{"formula": "VNbCS", "sg": "R3m, #160", "xc": "PBEsol", "bulk modulus B [GPa]": 205}
{"formula": "In2PSb", "sg": "R-3m, #166", "xc": "r2SCAN", "bulk modulus B [GPa]": 66}
{"formula": "metallic rhodium", "case": "at 20 GPa", "xc": "PBEsol", "bulk modulus B [GPa]": 396, "experimental value": "Rh (Fm-3m) at ambient pressure: bulk modulus = 266.5 GPa (300 K)"}
{"formula": "VTaNbC3", "sg": "I4mm", "xc": "MACE-MPA-0 (machine-learned potential)", "bulk modulus B [GPa]": 317}
{"formula": "Zr2TaB6", "sg": "R-3m, #166", "xc": "PBE", "bulk modulus B [GPa]": 261}
{"formula": "dicobalt phosphide", "sg": "Fm-3m, #225", "xc": "PBEsol", "bulk modulus B [GPa]": 251}
{"formula": "BaCuBi", "sg": "P6_3/mmc, #194", "xc": "r²SCAN+rVV10", "bulk modulus B [GPa]": 45}
{"formula": "wurtzite zinc(II) sulfide", "sg": "P6_3mc, #186", "xc": "PBEsol", "bulk modulus B [GPa]": 79, "experimental value": "bulk modulus = 76 GPa (single crystal)"}
{"formula": "WNbAlC", "sg": "P-6m2", "xc": "r2SCAN", "bulk modulus B [GPa]": 207}
{"formula": "sodium tetrahydroborate", "sg": "F-43m, #216", "xc": "r2SCAN", "bulk modulus B [GPa]": 17, "experimental value": "NaBH4 (Fm-3m): bulk modulus = 15 GPa"}
{"formula": "W2Pt6In2P", "sg": "P4/mmm, #123", "case": "no spin", "xc": "r2SCAN", "bulk modulus B [GPa]": 226}
{"formula": "AlBP2", "sg": "P-4m2", "xc": "PBEsol", "bulk modulus B [GPa]": 116}